Computed values

rVV10 predicts that Zr2SiAsTe2 (P-4m2, no. 115) (+2.25% biaxial strain parallel to (001), zero out-of-plane strain) has a density of states within about 0.2 eV of the Fermi level of 0.261 states/eV per atom, an energy relative to the unstrained cell of 13.02 meV/atom and a mean in-plane stress, positive in tension of 3.688 GPa.

DFT (r2SCAN) predicts that Sc5Ni2Cu (I4/mcm) has a field gradient Vzz (Ni) of -4.08 ×10²¹ V/m², a field gradient's asymmetry (Ni) of 0.08, a quadrupole coupling size (Ni) of 16.0 MHz, a highest NQR line (Ni) of 8.00 MHz, a field gradient Vzz (Cu) of 2.15 ×10²¹ V/m² and a field gradient's asymmetry (Cu) of 0.00.

DFT-PBEsol gives Ba2SrAl2As4 (C2/m, no. 12) (remark: without LO-TO splitting) a highest zone-center phonon of 363 cm-1.

DFT (r2SCAN) predicts that Fe2Ni(10-10) surface (P-3m1, no. 164) has a work function of 4.14 eV.

DFT (r2SCAN) predicts that a random alloy of CoSn1.5Ta0.5 (I4/mcm) has a mean sizes of spin moments in atomic spheres (Co) of 0.55 μB.

DFT (r2SCAN) predicts that Sr2ZnIn7 (P-4m2, no. 115) has a mean Bader basin volume (Sr) of 22.3 Å³, a mean Bader basin volume (Zn) of 22.9 Å³ and a mean Bader basin volume (In) of 30.0 Å³.

DFT (r2SCAN) gives KPa(PO4)2 (P-3, no. 147) a nearest neighbours (P–O) of 1.48 Å, a nearest neighbours (Pa–O) of 2.17 Å and a nearest neighbours (K–O) of 3.11 Å.

DFT (r2SCAN) predicts that LaScIr4 (F-43m) has a shear modulus of 61.3 GPa, a Young's modulus of 167 GPa, a Poisson ratio of 0.36, a density of 14.7 g/cm³, a hydrostatic bulk modulus of 205 GPa and a universal anisotropy index of 0.56.

PET-OMAD-S (machine-learned potential) predicts that Ca2MgTe3 (Cmcm, no. 63) has a formation energy of -1.26 eV/atom.

PBEsol+DMFT gives HfZr2CrN4 (C2, no. 5) (cell parameters taken from HfZr2TiN4) a largest lasting moment of a d shell in the paramagnet of 2.650 μB and a largest instantaneous moment of a d shell of 2.982 μB.

HSE06 + spin-orbit coupling gives conduction electrons in Cu2HgSiTe2S2 (C2, no. 5) a highest power factor over relaxation time (300 K) of 4.5 ×10¹⁰ W/(m K² s), a highest power factor over relaxation time (600 K) of 15 ×10¹⁰ W/(m K² s) and a highest power factor over relaxation time (900 K) of 30 ×10¹⁰ W/(m K² s).

DFT (r2SCAN) predicts that Ba3Pt7In2 (R-3m, no. 166) has a plasma frequency of 3.31 eV, a rms Fermi velocity of 4.42 ×10⁵ m/s, a resistivity times mean free path of 21.0 ×10⁻¹⁶ Ω m², a lowest plasma frequency of 2.66 eV, a highest plasma frequency of 4.31 eV and a resistivity times mean free path along best axis of 13.4 ×10⁻¹⁶ Ω m².

DFT (r2SCAN) predicts that La3BiO7 (Cmcm, no. 63) has a volume of 16.0 Å³/atom.

DFT (r2SCAN) gives Sc4Hf2Sn3C3 (C2/c) a calculated band gap with spin-orbit coupling of 0.00 eV.

DFT (r2SCAN) predicts that Ca4YIn5 (P4/mmm) has a plasma frequency of 4.95 eV, a rms Fermi velocity of 7.86 ×10⁵ m/s, a resistivity times mean free path of 16.7 ×10⁻¹⁶ Ω m², a lowest plasma frequency of 4.43 eV, a highest plasma frequency of 5.19 eV and a resistivity times mean free path along best axis of 15.3 ×10⁻¹⁶ Ω m².

DFT (r2SCAN) gives BaGa2Sn2 (I4/mmm, no. 139) an electrons per atom (filled shells, Sn 5s) of 1.5, a band centre from the Fermi level (filled shells, Sn 5s) of -7.09 eV, an electrons per atom (filled shells, Sn 5p) of 2.7 and a band centre from the Fermi level (filled shells, Sn 5p) of -2.97 eV.

r²SCAN+U predicts that TaWO5 (C2/c) (remark: Two compounds that might be among its lowest competing phases, W8O21 (from the Materials Project, space group Pbam, with 116 atoms in its primitive cell) and W25O73 (from the Materials Project, space group P2/c, with 196 atoms in its primitive cell), went uncalculated, so the energy above the hull may be too low) has an energy above hull of 29 meV/atom.

DFT (r2SCAN) gives ZnTiTeO6 (P-31c, no. 163) a field gradient Vzz (Zn) of 0.27 ×10²¹ V/m², a field gradient's asymmetry (Zn) of 0.00, a quadrupole coupling size (Zn) of 0.783 MHz, a highest NQR line (Zn) of 0.235 MHz, a field gradient Vzz (Ti) of 2.91 ×10²¹ V/m² and a field gradient's asymmetry (Ti) of 0.00.

DFT (r2SCAN) predicts that TaIr (I4_1/amd, no. 141) has a volume of 15.9 Å³/atom. Experiment gives TaIr (Pmma) a volume of 15.47 Å³/atom (diffraction).

DD-RSH-CAM gives the point defect H_i in Bi14Mo5O36 (C2, no. 5) a transition level above valence band (+1/0) of 3.18 eV and a transition level below conduction band (+1/0) of 1.14 eV.

r²SCAN+rVV10 gives PbHfO3 (R3c, no. 161) a shear modulus of 64 GPa and a Young's modulus of 163 GPa.

BEEF-vdW predicts that Pt substituting for Ir in D019 WIr3 (P63/mmc) (1 in 18) has a density of states within about 0.4 eV of the Fermi level of 0.618 states/eV per atom.

r²SCAN+U predicts that MnHfTiO6 (P4_2nm, no. 102) has a bulk modulus of 230 GPa.

DFT (r2SCAN) gives the (010) surface of Ca2CoIrO6 (P21/c) a surface ionization energy of 5.31 eV.